crystal & space group & system & experimental value & functional & remark & result \\
\hline
Ag$_4$YLa & Cmmm & - & - & r2SCAN & - & shear elastic modulus 22.0 GPa; Young's modulus of elasticity 60.0 GPa; Poisson's ratio σ 0.36; D$_{calc}$ 8.02 g/cm³; bulk modulus (K) 71.2 GPa; universal anisotropy index (5G_V/G$_R$ + K$_V$/K$_R$ − 6) 1.1 \\
Ti$_5$NaSe$_8$ & C2/m & - & - & r2SCAN & - & net magnetization 0.28 μB/atom \\
SmRbCs$_2$F$_6$ & P2$_1$/c & - & - & HSE06 & 4f levels left out & computed band gap 8.41 eV \\
HoAsS & Pnma & at 300 K & - & r2SCAN & - & median speed of heat-carrying phonons along the lowest-κ direction 1.9 km/s; median relaxation time τ of the heat carriers in the most thermally resistive direction 18 ps \\
NiV$_3$Sb$_5$ & P$\bar{1}$ & - & - & r2SCAN+rVV10 & - & volume per atom 20.8 Å³ per atom \\
AgInSnS4 & Imma & - & - & r2SCAN+rVV10 & - & enthalpy of formation -0.57 eV/atom \\
Nd(0001)/RbTmO$_2$(0001) & - & - & - & r2SCAN+rVV10 with HSE06 band edges & this method failed a lab check: a barrier's change between two metals on one substrate; 4f levels left out & E$_c$ − E$_F$ at the interface 4.33 eV; E$_F$ − E$_v$ at the interface 0.79 eV \\
rock salt CsH & - & - & volume 32.40 Å³/atom (diffraction) & WC & - & volume per atom 30.8 Å³ per atom \\
Zn4Te3Se & P-43m & (100) surface, ending in half a plane of Zn over TeSe, from the bulk band edges & - & HSE06 & - & E$_{vac}$ − E$_{VBM}$ 5.52 eV \\
Ca5Si2N6 & C2/c & - & - & r2SCAN & - & optical permittivity ε$_{opt}$ 4.81; ionic permittivity 16.5; refractive index 2.19; Δn 0.045; below-gap reflectance 0.140; electronic polarisability 24.6 Å³ per formula unit \\
HgBaK$_2$F$_6$ & P2$_1$/c & - & - & r2SCAN & - & Ba quadrupolar coupling magnitude 29.6 MHz; highest ν$_{NQR}$(Ba) 14.9 MHz \\
TlC$_4$O$_2$F$_2$ & P$\bar{1}$ & electrons & - & r2SCAN with spin–orbit coupling & - & highest power factor normalised by the relaxation time at 300 K 5.0 ×10¹⁰ W/(m K² s); highest power factor normalised by the relaxation time at 600 K 11 ×10¹⁰ W/(m K² s); highest power factor normalised by the relaxation time at 900 K 13 ×10¹⁰ W/(m K² s) \\
BiPd$_2$Ca & Pmmn & - & - & r2SCAN & - & mean net atomic charge of Ca from Bader analysis 1.41 e; mean net atomic charge of Pd from Bader analysis -0.64 e; mean net atomic charge of Bi from Bader analysis -0.13 e \\
Li$_2$Rb$_3$F$_6$ & Fmmm & - & - & r2SCAN & - & computed band gap 0.00 eV \\
PdNiPt$_8$ & P4/m & +0.8% biaxial strain in the (001) plane & - & EAM (force field) & - & lowest zone-center optical phonon frequency (negative if imaginary) 76.69 1/cm \\
ReTi$_2$V$_9$ & Cmmm & +3% biaxial strain in the (010) plane, other dimensions held & - & PET-OMat-S (machine-learned potential) & - & total energy per atom referenced to zero strain 25.74 meV atom⁻¹; direction-averaged in-plane stress σ$_{ip}$ (positive for tension) 9.313 GPa \\
film of K$_2$Se$_3$(100) on cubic CdSe(110) & - & - & - & r2SCAN+rVV10 & - & W$_{sep}$ 0.56 J m⁻²; shortest distance across the interface 2.69 Å; interface dipole potential -0.60 eV \\
RuY$_3$Si$_3$ & Pnma & - & - & r2SCAN & - & N_4d(E$_F$) of Y in states/(eV·Y atom) 0.46; N_4d(E$_F$) of Ru in states/(eV·Ru atom) 0.70; N_3p(E$_F$) of Si in states/(eV·Si atom) 0.19 \\
Ni2BiTe & P-6m2 & - & - & r2SCAN & - & energy width ΔE of the hyperbolic window 0.00 eV; interband ε$_2$ averaged over 800–2500 nm 55 \\
TlMnMoF6 & P-31c & - & - & r2SCAN+U & - & hole eff. mass (ab plane) 4.2 m0; m$_h$* along c 4.2 m0 \\
ZrMnRbF$_7$ & Cmcm & - & - & r2SCAN+U & - & EFG V$_{zz}$ (Rb) -4.77 ×10²¹ V/m²; (V$_{xx}$ − V$_{yy}$)/V$_{zz}$ at the Rb site 0.63; Rb quadrupolar coupling magnitude 15.4 MHz; highest ν$_{NQR}$(Rb) 8.20 MHz; EFG V$_{zz}$ (Mn) -1.68 ×10²¹ V/m²; (V$_{xx}$ − V$_{yy}$)/V$_{zz}$ at the Mn site 0.21 \\
Sr2MgZn3Sn4 & P-4m2 & - & - & r2SCAN & - & plasma energy 4.58 eV; square root of the mean-square Fermi velocity 10.1 ×10⁵ m/s; electrical resistivity times electron MFP 26.5 ×10⁻¹⁶ Ω m²; lowest plasma frequency ω$_p$ 1.34 eV; maximum plasma frequency 5.52 eV; ρλ along the most favorable axis 18.7 ×10⁻¹⁶ Ω m² \\
Pt2Ag2Be & P63/mmc & - & - & r2SCAN & - & E$_{hull}$ (compound itself excluded from the hull) 45 meV atom⁻¹ \\
SrGeOSe$_2$ & P2$_1$2$_1$2$_1$ & at 600 K & - & r2SCAN & - & lattice thermal conductivity κ$_L$ in the a direction 0.83 W m-1 K-1; lattice thermal conductivity along the b axis 0.52 W m-1 K-1; κ$_L$ along c 0.53 W m-1 K-1 \\